Computed values

* Ba2P2Se6 (space group P21/c): r²SCAN+rVV10 distance to the next valence band 0.00 eV
* Ca2PdGe2 (space group C2/m): r2SCAN field gradient Vzz (Pd) 6.27 ×10²¹ V/m², field gradient's asymmetry (Pd) 0.35, quadrupole coupling size (Pd) 100 MHz, highest NQR line (Pd) 29.3 MHz
* K2Ce2US6 (space group C2/m): r²SCAN+rVV10 magnetic moment 0.00 μB/atom
* ZrTiO4 (space group I41md): LDA computed band gap 2.25 eV [experiment: ZrTiO4 (alloy, Pbcn): band gap 3.65 eV (diffuse reflectance at room temperature)]
* ScRu4Ga3 (space group Pmmm): r2SCAN elastic constant (C44) 78.7 GPa, elastic constant (C55) 108 GPa, elastic constant (C66) 100 GPa
* CaB6O10 (space group P2_1/c), at 300 kelvin: r2SCAN lattice thermal conductivity 2.2 W/(m K), isotopically pure lattice thermal conductivity 2.2 W/(m K), lattice thermal conductivity in 100 nm grains 1.9 W/(m K), lattice thermal diffusivity 1.0 mm²/s, isochoric heat capacity 2.08 MJ/(m³ K), heat capacity weighted anharmonic linewidth percent of frequency 2.1
* BaCa2Sc4O9 (space group R-3m): WC electron effective mass 0.61 m_e
* CsNa3TiO4 (space group P-1): r2SCAN mean Bader charge (Cs) 0.80 e, mean Bader charge (Na) 0.86 e, mean Bader charge (Ti) 2.16 e, mean Bader charge (O) -1.39 e
* HgZnTe2 (space group Cm): r²SCAN with spin–orbit coupling (remark: The undoped crystal's own electrons and holes change the coefficient by 10 μV/K or more up to 10¹⁸ per cm³ at 600 K and up to 10¹⁹ at 900 K, and the second set's often at heavier doping and lower temperature too. Those values, of which some even have their sign reversed, hang on the gap, and on giving electrons and holes the same relaxation time. r2SCAN usually makes a gap too narrow. HSE06 gives these bands a gap of 0.72 eV) undoped Seebeck coefficient (best conducting, 300 K) -337 μV/K, undoped Seebeck coefficient (best conducting, 600 K) -190 μV/K, undoped Seebeck coefficient (best conducting, 900 K) -130 μV/K, undoped Seebeck coefficient (second, 300 K) -486 μV/K, undoped Seebeck coefficient (second, 600 K) -241 μV/K, undoped Seebeck coefficient (second, 900 K) -162 μV/K
* Sc2VInC (space group P4/mmm): r2SCAN reflectance (450 nm) 48 %, reflectance (550 nm) 48 %, reflectance (633 nm) 47 %, reflectance (650 nm) 47 %
* RbSb2 (space group C2/m), substitutional carbon on the antimony site, 4i site at (0.1, 0, 0.61): r²SCAN+rVV10 with HSE06 band edges zero phonon line (hole capture at charge -1) 0.54 eV, relaxation energy (hole capture at charge -1) 0.32 eV, mean phonon energy (hole capture at charge -1) 14 meV, lower bound on the Huang Rhys factor (hole capture at charge -1) 22.0, classical barrier to nonradiative capture (hole capture at charge -1) 0.04 eV
* BaPb5S6 (space group C2/m): r²SCAN+rVV10 shifted to the HSE06 gap computed onset above band gap 0.25 eV, onset of direct absorption at 10 per μm 2.30 eV, direct absorption at 589 nm 4.9 per μm, efficiency of an ideal solar cell 0.5 μm thick by direct absorption 24.4 %
* Mg3MnH7 (space group P6_3/mmc), (21-30) surface, terminated by half a plane of H over 2 H (out of Mg2H3), Mg2H (out of Mg2H3), half a plane of H and Mg2Mn2: r2SCAN outer atoms move out from slab middle (H) 0.00 Å
* Bi2ZnS4 (space group Fd-3m): r²SCAN+rVV10 electron density of states mass 0.17 m_e, effective density of conduction states at 300 K 1.7e+18 per cm³, distance to the next conduction band 1.66 eV, hole mass 0.86 m_e, hole density of states mass 3.8 m_e, effective density of valence states at 300 K 1.8e+20 per cm³
* CaPtGaAl2 (space group I4mm): r2SCAN absorption of a small sphere in water (400 to 700 nm) 19 μm²/μm³, absorption of a small sphere in water (700 to 1350 nm) 5.2 μm²/μm³
* Sr16AuZr7O30(O2) (space group P1): r²SCAN0 (remark: the magnetic order is undecided) magnetic moment 0.02 μB/atom